Computed values

γ-manganous sulfide (P63mc), external pressure of 2 GPa by r2SCAN (remark: not the ground state) => largest spin moment on one atom 4.366 μB; vs experimental value: MnS (wurtzite, P63mc) at ambient pressure: ordered moment = 5 μB (for Mn)
Fe3Sr3Si2SbO14 (P321), 120° spin structure by WC => largest spin moment on one atom 3.975 μB, energy relative to the parallel start -51.48 meV per Fe atom; vs experimental value: Fe3Sr3Si2SbO14 (P321): ordered moment = 4.31 μB (for Fe, 1.8 K, neutron powder diffraction)
Cd3Dy (I4/mmm) by r2SCAN (remark: doubtful: the cells may differ in a second way, such as a distortion that only some of them made, so their differences needn't come from the stated change) => largest spin moment on one atom 4.599 μB
MnHgF6 (C2/m) by BEEF-vdW => largest spin moment on one atom 2.718 μB
NaBaVF6 (P312), -1% biaxial strain in the (0001) plane by r2SCAN => largest spin moment on one atom 1.857 μB, energy relative to the unstrained cell 0.912 meV/atom, mean in-plane stress, positive in tension -0.702 GPa
Ti2CrTe4 (C2/m), collinear up-up-down state by LDA => largest spin moment on one atom 2.579 μB, energy relative to the parallel start 30.33 meV per Cr atom
Cu2MnZrS4 (Fmm2) by r2SCAN => largest spin moment on one atom 4.185 μB
Co2Fe2Ge, (0001)-oriented slab, thickness t ≈ 12 Å (ordered-cell indices), Ni substitution at the outermost Fe sites by HSE06 => largest spin moment on one atom 3.097 μB